Calculated properties

Calculations on Si (Ia-3) (+1.5% biaxial strain in the (110) plane, other dimensions held) with DFT (PBEsol) (remark: without LO-TO splitting) yield a top optical phonon of 437 cm⁻¹. Experiment gives unstrained Si (Fd-3m) a highest zone-centre phonon of 520 cm⁻¹ (Raman scattering).

Calculations on the lithium lanthanum scandium telluride Li₂LaScTe₄ (P2/m) (fixed Li₂LaYTe₄ cell) with DFT (PBEsol) (remark: without LO-TO splitting) yield a top optical phonon of 237 cm⁻¹.

With DFT (r2SCAN), we obtain for the rubidium magnesium antimonide RbMgSb (P4/nmm) (under 0.5 GPa) (remark: without LO-TO splitting) a top optical phonon of 265 cm⁻¹.

With SevenNet-0 (machine-learned potential), we obtain for SrNbP₂O₈ (C2/m) (remark: without LO-TO splitting) a top optical phonon of 1104 cm⁻¹.

With PET-MAD-S 1.6 (machine-learned potential), we obtain for ordered Hf₀.₂Zr₀.₈ (Immm) (remark: without LO-TO splitting) a top optical phonon of 177 cm⁻¹.

Calculations on the lithium strontium arsenide Li₄SrAs₂ (R3̄m) with PET-MAD-S 1.6 (machine-learned potential) (remark: without LO-TO splitting) yield a top optical phonon of 421 cm⁻¹.

With r2SCAN+D3(BJ)-ATM, we obtain for BaCdBO₃F (P6̄) (remark: without LO-TO splitting) a top optical phonon of 1245 cm⁻¹.

Calculations on intermetallic PtAgCu₃ (R3m) (fixed NiAgCu₃ cell) with DFT (PBEsol) (remark: without LO-TO splitting) yield a top optical phonon of 301 cm⁻¹.

With MACE-MPA-0 (machine-learned potential), we obtain for CrRuIr2 (P4/mmm) (remark: without LO-TO splitting) a top optical phonon of 217 cm⁻¹.

Calculations on the strontium aluminum ruthenium oxide Sr₂AlRuO₆ (Fm3̄m) with DFT (r2SCAN) (remark: without LO-TO splitting) yield a top optical phonon of 821 cm⁻¹.

With DFT (PBEsol), we obtain for the magnesium zirconium nitride MgZrN₂ (R3̄m) (under 15 GPa) (remark: without LO-TO splitting) a top optical phonon of 673 cm⁻¹.

With PET-OMAD-S (machine-learned potential), we obtain for the tungsten aluminum oxide WAlO₄ (Cmmm) ((001) plane strained biaxially by +2%, remaining dimensions unchanged) (remark: without LO-TO splitting) a top optical phonon of 809 cm⁻¹.

With hybrid DFT (HSE06), we obtain for intermetallic MoCuAl₂ (P4/mmm) (remark: without LO-TO splitting) a top optical phonon of 370 cm⁻¹.

Calculations on antifluorite potassium selenide with r2SCAN+rVV10 (remark: without LO-TO splitting) yield a top optical phonon of 130 cm⁻¹.

Calculations on intermetallic TiRhCoZn (F4̄3m) (under 20 GPa) with DFT (r2SCAN) (remark: without LO-TO splitting) yield a top optical phonon of 295 cm⁻¹.

Calculations on TaNi5 (Cmmm) (-2.25% biaxial strain in the (001) plane) with EAM (force field) (remark: without LO-TO splitting) yield a top optical phonon of 307 cm⁻¹.

With r2SCAN+D3(BJ), we obtain for SrCaBi4O8 (Cm) (+2.4% biaxial strain in the (100) plane) (remark: without LO-TO splitting) a top optical phonon of 688 cm⁻¹.

Calculations on RbNdO2 (R-3m) with DFT (r2SCAN) (remark: without LO-TO splitting) yield a top optical phonon of 446 cm⁻¹.

Calculations on intermetallic BaSrAgBi (F4̄3m) with r2SCAN+rVV10 (remark: without LO-TO splitting) yield a top optical phonon of 101 cm⁻¹.

Calculations on the potassium rhodium sulfide KRhS₂ (P3̄m1) with DFT (PBEsol) (remark: without LO-TO splitting) yield a top optical phonon of 326 cm⁻¹.

Calculations on SrSc2HfO6 (P-3m1) with PET-OMat-S (machine-learned potential) (remark: without LO-TO splitting) yield a top optical phonon of 803 cm⁻¹.

With DFT (r2SCAN), we obtain for Ba2ReH7 (Cm) (+1.6% biaxial strain in the (001) plane, other dimensions held) (remark: without LO-TO splitting) a top optical phonon of 1978 cm⁻¹.

Calculations on Y2MoO6 (P42/mnm) with DFT (r2SCAN) (remark: without LO-TO splitting) yield a top optical phonon of 810 cm⁻¹.

Calculations on ordered Mg₀.₅Cd₀.₅S₀.₅Se₀.₅ (Pmm2) (+1.6% (010) biaxial strain) with DFT (PBEsol) (remark: without LO-TO splitting) yield a top optical phonon of 318 cm⁻¹.

Calculations on CsKOsO4 (I-4) with hybrid DFT (HSE06) (remark: without LO-TO splitting) yield a top optical phonon of 925 cm⁻¹.

With r2SCAN+U, we obtain for Ca3CoScO6 (R-3c) (remark: without LO-TO splitting) a top optical phonon of 646 cm⁻¹.

Calculations on ZrGeSi2O8 (P3) with rigid-ion Morse (force field) (remark: without LO-TO splitting) yield a top optical phonon of 1077 cm⁻¹.

With DFT (PBEsol), we obtain for CaGe₃Te₄ (Pm) (remark: without LO-TO splitting) a top optical phonon of 188 cm⁻¹.

Calculations on Hg₃ZrSe₂Cl₆ (P2₁/c) with r2SCAN+rVV10 (remark: without LO-TO splitting) yield a top optical phonon of 325 cm⁻¹.

Calculations on rock-salt indium nitride (Fm3̄m) (uniaxially strained by -1.5% along [110]) with DFT (r2SCAN) (remark: without LO-TO splitting) yield a top optical phonon of 309 cm⁻¹. Experiment gives InN (F-43m) a highest zone-centre phonon of 457 cm⁻¹ (film, Raman scattering).

Calculations on V2WMo (Fm-3m) (at 3 GPa) with HSEsol (remark: without LO-TO splitting) yield a top optical phonon of 314 cm⁻¹.

Calculations on AlSiP (R3m) with DFT (r2SCAN) (remark: without LO-TO splitting) yield a top optical phonon of 499 cm⁻¹.